DFT results

Within DFT (r2SCAN), hexagonal Cd3 Si5 Sr4 in No. 187 is found to have a G of 30 GPa and a modulus of elasticity in tension of 74 GPa.
Within DFT (r2SCAN), monoclinic Na2 O3 Te1 in No. 9 is found to have a high-frequency dielectric constant of 3.27, a minimum optical phonon frequency at q = 0 of 68 cm^-1, a wavenumber of the highest vibrational mode at the Brillouin zone center with TO–LO splitting of 745 cm^-1 and a mean polar phonon frequency of 131 cm^-1.
Within DFT (r2SCAN), rhombohedral Cu3 Sb1 Se3 in No. 148 is found to have a calculated VBM–CBM gap of 0.78 eV. In the lab, Cu3 Sb1 Se3 (Pnma) shows a band gap of 0.95 eV (powder, 295 K, optical absorption edge).
Within DFT-PBEsol, trigonal Au1 Pt2 Sc3 in No. 164 is found to have a ΔE$_{f}$ of -1.07 eV/atom.